Simulation summary

ScNb2Fe9 [R-3m] | r²SCAN | incompressibility 159 GPa
GaSiTe [R3̄m, rhombohedral] | r2SCAN+rVV10 | incompressibility 35 GPa
FeCo₂B [Cmcm, orthorhombic] | r²SCAN | incompressibility 226 GPa
Ga2Al2Te5S [Cm] | HSE06+D3(BJ) | incompressibility 39 GPa
titanite-type CaAlSiO₄F | r²SCAN | incompressibility 140 GPa
Sr₂MoO₄ [Pbca, orthorhombic] | r2SCAN+U | incompressibility 131 GPa
Sr2CuGa3Al4 [P-4m2] | r²SCAN | incompressibility 64 GPa
ZrTaC2 [R-3m] | r²SCAN | incompressibility 284 GPa
MgVO2 [Fd-3m] | r2SCAN+U | incompressibility 176 GPa
V2Fe4Al3 [P-3m1] | r²SCAN | incompressibility 144 GPa
MgNiPdGa [F4̄3m, cubic] | r²SCAN | incompressibility 135 GPa
Ba5Er8Zn4O21 [I4/m] | r²SCAN | incompressibility 137 GPa
Mg₄IrPt₃ [P4/mmm, tetragonal] | r²SCAN | incompressibility 142 GPa
YTaB₄ [Pbam, orthorhombic] | r²SCAN | incompressibility 216 GPa
CuGaSiSe₄ [I4̄, tetragonal] | r²SCAN | incompressibility 45 GPa
Sr₂ScIn₃O₈ [R3̄m, rhombohedral] | MACE-MPA-0 (machine-learned potential) | incompressibility 116 GPa
spinel CuCo₂Se₄ | r²SCAN | incompressibility 102 GPa
CaGeO₃ [R3̄, rhombohedral] | r²SCAN | incompressibility 159 GPa; vs expt.: CaGeO3 (perovskite, Pnma): bulk modulus = 198 GPa
LiSc2BiO6 [R3] | BEEF-vdW | incompressibility 106 GPa
CaNi6Ga4 [P-6m2] | r²SCAN | incompressibility 138 GPa
LaMg2Ga4 [Immm] | r²SCAN | incompressibility 61 GPa
Fe₂O₃ [C2/m, monoclinic] | r2SCAN+U | incompressibility 163 GPa; vs expt.: Fe2O3 (corundum type, R-3c): bulk modulus = 219 GPa (single crystal, 300 K, single-crystal X-ray diffraction)
L12 Zr₃Al | r2SCAN+D4 | incompressibility 103 GPa
K2Zr3Pd9P7 [P-6] | r2SCAN+rVV10 | incompressibility 133 GPa